[DFT-r2SCAN] NaInSi2O6 pyroxene, calculated at 300 K: phonon thermal conductivity (κph) = 4.5 W/(m·K), kL (no isotope scattering) = 4.5 W/(m·K), phonon thermal conductivity for a grain size of 100 nm = 3.4 W/(m·K), phononic thermal diffusivity = 1.9 mm²/s, volumetric heat capacity at constant volume = 2.42 MJ/(m³ K), anharmonic phonon linewidth as a percentage of phonon frequency (weighted by heat capacity) = 2.5
[DFT-r2SCAN] MnCoGe (P3m1), calculated at 600 K (remark: metallic, and in good metals electrons carry most of the heat; by PBEsol, their part is 15 W/(m K) at 300 K; the lattice part leaves out scattering by electrons, so may be too high): lattice thermal conductivity κL in the a direction = 2.3 W/(m·K), phonon thermal conductivity along b = 2.3 W/(m·K), κL along c = 1.1 W/(m·K)
[DFT-r2SCAN] KScSeS (R3m), at 600 K: lattice thermal conductivity κL in the a direction = 2.6 W/(m·K), phonon thermal conductivity along b = 2.6 W/(m·K), κL along c = 1.4 W/(m·K)
[DFT-r2SCAN] zinc monosulfide (P3m1), calculated at 300 K: phonon thermal conductivity (κph) = 26 W/(m·K), kL (no isotope scattering) = 28 W/(m·K), phonon thermal conductivity for a grain size of 100 nm = 8.8 W/(m·K), phononic thermal diffusivity = 13 mm²/s, volumetric heat capacity at constant volume = 1.91 MJ/(m³ K), anharmonic phonon linewidth as a percentage of phonon frequency (weighted by heat capacity) = 1.8; vs experiment: ZnS (phase not stated): thermal conductivity 27 W/(m K) (grade ZnS(m))
[DFT-r2SCAN] Gd2TiO5 (P2_1/c), calculated at 300 K: lattice thermal conductivity κL in the a direction = 2.5 W/(m·K), phonon thermal conductivity along b = 3.5 W/(m·K), κL along c = 2.7 W/(m·K)
[DFT-r2SCAN] Ba4Ta2WO12 (R3m), calculated at 300 K: lattice thermal conductivity κL in the a direction = 3.4 W/(m·K), phonon thermal conductivity along b = 3.4 W/(m·K), κL along c = 2.0 W/(m·K)
[r2SCAN+U] NaFe(SeO4)2 (C2/m), calculated at 300 K: phonon thermal conductivity (κph) = 1.9 W/(m·K), kL (no isotope scattering) = 1.9 W/(m·K), phonon thermal conductivity for a grain size of 100 nm = 1.7 W/(m·K), phononic thermal diffusivity = 0.85 mm²/s, volumetric heat capacity at constant volume = 2.29 MJ/(m³ K), anharmonic phonon linewidth as a percentage of phonon frequency (weighted by heat capacity) = 4.7
[DFT-r2SCAN] LaAlO3 (Imma), at 300 K: lattice thermal conductivity κL in the a direction = 11 W/(m·K), phonon thermal conductivity along b = 9.3 W/(m·K), κL along c = 10 W/(m·K); vs experiment: LaAlO3 (R-3c): thermal conductivity 0.32 W/(cm K) (single crystal, substrate at superconducting YBCO bolometer operating temperature), thermal conductivity 9 W/(m K) (295 K)
[r2SCAN+rVV10] YInSe3 (P3m1), calculated at 300 K: lattice thermal conductivity κL in the a direction = 8.0 W/(m·K), phonon thermal conductivity along b = 8.0 W/(m·K), κL along c = 1.3 W/(m·K)
[DFT-r2SCAN] garnet-type Sr3In2Ge3O12, calculated at 600 K: phonon thermal conductivity (κph) = 3.4 W/(m·K), kL (no isotope scattering) = 3.6 W/(m·K), phonon thermal conductivity for a grain size of 100 nm = 2.7 W/(m·K), phononic thermal diffusivity = 1.2 mm²/s, volumetric heat capacity at constant volume = 2.86 MJ/(m³ K), anharmonic phonon linewidth as a percentage of phonon frequency (weighted by heat capacity) = 3.1
[DFT-r2SCAN] La2CrO2Se2 (P-1), calculated at 300 K: lattice thermal conductivity κL in the a direction = 3.6 W/(m·K), phonon thermal conductivity along b = 4.2 W/(m·K), κL along c = 2.7 W/(m·K)
[r2SCAN+U] olivine-type cobalt(III) phosphate, calculated at 600 K: lattice thermal conductivity κL in the a direction = 3.6 W/(m·K), phonon thermal conductivity along b = 3.1 W/(m·K), κL along c = 3.6 W/(m·K)
[DFT-r2SCAN] AcOCl (P4/nmm), at 300 K: lattice thermal conductivity κL in the a direction = 7.2 W/(m·K), phonon thermal conductivity along b = 7.2 W/(m·K), κL along c = 2.2 W/(m·K)
[r2SCAN+U] TiV2O6 (Cm), calculated at 300 K: phonon thermal conductivity (κph) = 8.9 W/(m·K), kL (no isotope scattering) = 8.9 W/(m·K), phonon thermal conductivity for a grain size of 100 nm = 5.2 W/(m·K), phononic thermal diffusivity = 3.2 mm²/s, volumetric heat capacity at constant volume = 2.75 MJ/(m³ K), anharmonic phonon linewidth as a percentage of phonon frequency (weighted by heat capacity) = 2.4
[r2SCAN+U] NaTlNiF6 (P-31c), calculated at 300 K: lattice thermal conductivity κL in the a direction = 1.9 W/(m·K), phonon thermal conductivity along b = 1.9 W/(m·K), κL along c = 1.2 W/(m·K)
[r2SCAN+rVV10] P2Se (P2_1/m), calculated at 600 K: lattice thermal conductivity κL in the a direction = 2.3 W/(m·K), phonon thermal conductivity along b = 10 W/(m·K), κL along c = 0.90 W/(m·K)
[r2SCAN+U] NiTeO4 (Imma), calculated at 600 K: lattice thermal conductivity κL in the a direction = 5.3 W/(m·K), phonon thermal conductivity along b = 9.7 W/(m·K), κL along c = 4.8 W/(m·K)
[DFT-r2SCAN] CsB3O5 (P212121), at 300 K: phonon thermal conductivity (κph) = 1.3 W/(m·K), phonon thermal conductivity for a grain size of 100 nm = 1.2 W/(m·K), phononic thermal diffusivity = 0.78 mm²/s, volumetric heat capacity at constant volume = 1.66 MJ/(m³ K)
[DFT-r2SCAN] CaF2 (P42/mnm), at 300 K: lattice thermal conductivity κL in the a direction = 6.2 W/(m·K), phonon thermal conductivity along b = 6.2 W/(m·K), κL along c = 9.6 W/(m·K); vs experiment: CaF2 (phase not stated): thermal conductivity 10 W/(m K) (undoped)
[r2SCAN+rVV10] Sr2Bi2O2Te3 (C2/m), calculated at 300 K: lattice thermal conductivity κL in the a direction = 0.90 W/(m·K), phonon thermal conductivity along b = 2.5 W/(m·K), κL along c = 1.1 W/(m·K)
[DFT-r2SCAN] CaMg5As4 (P-3m1), calculated at 600 K: lattice thermal conductivity κL in the a direction = 1.2 W/(m·K), phonon thermal conductivity along b = 1.2 W/(m·K), κL along c = 1.1 W/(m·K)
[r2SCAN+rVV10] BaInP (Pnma), at 600 K: phonon thermal conductivity (κph) = 1.6 W/(m·K), kL (no isotope scattering) = 1.6 W/(m·K), phonon thermal conductivity for a grain size of 100 nm = 1.2 W/(m·K), phononic thermal diffusivity = 1.2 mm²/s, volumetric heat capacity at constant volume = 1.37 MJ/(m³ K), anharmonic phonon linewidth as a percentage of phonon frequency (weighted by heat capacity) = 5.6
[DFT-r2SCAN] AgMnIn4S8 (R3m), calculated at 300 K (remark: metallic, and in good metals electrons carry most of the heat; the lattice part leaves out scattering by electrons, so may be too high): phonon thermal conductivity (κph) = 2.3 W/(m·K), kL (no isotope scattering) = 2.3 W/(m·K), phonon thermal conductivity for a grain size of 100 nm = 1.4 W/(m·K), phononic thermal diffusivity = 1.3 mm²/s, volumetric heat capacity at constant volume = 1.72 MJ/(m³ K), anharmonic phonon linewidth as a percentage of phonon frequency (weighted by heat capacity) = 3.4
[r2SCAN+U] rutile iron difluoride (P4_2/mnm), calculated at 300 K: phonon thermal conductivity (κph) = 9.2 W/(m·K), kL (no isotope scattering) = 9.2 W/(m·K), phonon thermal conductivity for a grain size of 100 nm = 7.1 W/(m·K), phononic thermal diffusivity = 3.1 mm²/s, volumetric heat capacity at constant volume = 2.93 MJ/(m³ K), anharmonic phonon linewidth as a percentage of phonon frequency (weighted by heat capacity) = 2.6
[DFT-r2SCAN] Sr2PdHfO6 (P2_1/c), calculated at 300 K: lattice thermal conductivity κL in the a direction = 3.9 W/(m·K), phonon thermal conductivity along b = 3.8 W/(m·K), κL along c = 3.8 W/(m·K)
[r2SCAN+U] Cs2V4O9 (P4_2/m), calculated at 300 K: phonon thermal conductivity (κph) = 1.4 W/(m·K), kL (no isotope scattering) = 1.4 W/(m·K), phonon thermal conductivity for a grain size of 100 nm = 1.3 W/(m·K), phononic thermal diffusivity = 0.76 mm²/s, volumetric heat capacity at constant volume = 1.87 MJ/(m³ K), anharmonic phonon linewidth as a percentage of phonon frequency (weighted by heat capacity) = 3.1
[DFT-r2SCAN] Mg3Nb2O8 (C2/m), calculated at 600 K: phonon thermal conductivity (κph) = 5.3 W/(m·K), kL (no isotope scattering) = 5.3 W/(m·K), phonon thermal conductivity for a grain size of 100 nm = 4.1 W/(m·K), phononic thermal diffusivity = 1.6 mm²/s, volumetric heat capacity at constant volume = 3.21 MJ/(m³ K), anharmonic phonon linewidth as a percentage of phonon frequency (weighted by heat capacity) = 3.6
[r2SCAN+U] BiMnInO6 (P-31c), calculated at 300 K: lattice thermal conductivity κL in the a direction = 11 W/(m·K), phonon thermal conductivity along b = 11 W/(m·K), κL along c = 9.6 W/(m·K)
[DFT-r2SCAN] Hf2(CN2)N2 (P-3m1), at 300 K: phonon thermal conductivity (κph) = 3.5 W/(m·K), kL (no isotope scattering) = 3.5 W/(m·K), phonon thermal conductivity for a grain size of 100 nm = 2.9 W/(m·K), phononic thermal diffusivity = 1.5 mm²/s, volumetric heat capacity at constant volume = 2.30 MJ/(m³ K), anharmonic phonon linewidth as a percentage of phonon frequency (weighted by heat capacity) = 3.7
[r2SCAN+rVV10] MnGe2Te4 (R-3m), calculated at 300 K (remark: metallic, and in good metals electrons carry most of the heat; the lattice part leaves out scattering by electrons, so may be too high): phonon thermal conductivity (κph) = 3.2 W/(m·K), kL (no isotope scattering) = 3.3 W/(m·K), phonon thermal conductivity for a grain size of 100 nm = 2.5 W/(m·K), phononic thermal diffusivity = 2.1 mm²/s, volumetric heat capacity at constant volume = 1.48 MJ/(m³ K), anharmonic phonon linewidth as a percentage of phonon frequency (weighted by heat capacity) = 1.3
[r2SCAN+rVV10] potassium tetrachlorogallate (Pnna), calculated at 300 K: lattice thermal conductivity κL in the a direction = 0.59 W/(m·K), phonon thermal conductivity along b = 0.53 W/(m·K), κL along c = 0.39 W/(m·K)
[r2SCAN+rVV10] CsAgTeS3 (P21/c), at 300 K: phonon thermal conductivity (κph) = 0.62 W/(m·K), kL (no isotope scattering) = 0.63 W/(m·K), phonon thermal conductivity for a grain size of 100 nm = 0.52 W/(m·K), phononic thermal diffusivity = 0.46 mm²/s, volumetric heat capacity at constant volume = 1.35 MJ/(m³ K), anharmonic phonon linewidth as a percentage of phonon frequency (weighted by heat capacity) = 4.9